DFT results

crystal; symmetry; case; lab value; theory; result
Sr5Mn5O13; P4/m; -; -; r2SCAN+U; "phonon entropy Sph(50 K) 25 J/(mol K); phonon entropy Sph(100 K) 113 J/(mol K); phonon entropy Sph(200 K) 315 J/(mol K); phonon entropy Sph(298 K) 485 J/(mol K); phonon entropy Sph(600 K) 842 J/(mol K); phonon entropy Sph(1000 K) 1125 J/(mol K)"
La8RhGa2; C2/m; -; -; r²SCAN; "ΔE_hull 39 meV/atom; cohesive energy 4.28 eV per atom; density of states at the Fermi level 0.85 per eV per atom; γ_bare 22.0 mJ/(mol K²); ρ_calc 6.77 g/cm^3"
In2TiZnN; P4/mmm; -; -; PBEsol+DMFT; electronic specific heat coefficient 10.600 mJ/(mol K²)
laurite (ruthenium disulfide) (RuS2); -; pressurized to 6 GPa; "RuS2 (Pa-3) at ambient pressure: standard entropy 56.04 J/(mol K) (powder, 298.15 K, adiabatic calorimetry); RuS2 (pyrite type, Pa-3) at ambient pressure: heat capacity 62.2 J/(mol K) (298 K)"; GGA-PBEsol; "lowest q = 0 optical phonon frequency ν_opt (minus sign if imaginary) 185.1 cm^-1; isotropically averaged linear thermal expansion coefficient (TEC) at 300 K 4.984 ppm/°C; Grüneisen γ(300 K) 1.417; heat capacity at constant pressure (300 K) 61.05 J/(mol K); entropy at 298.15 K 53.25 J/(mol K)"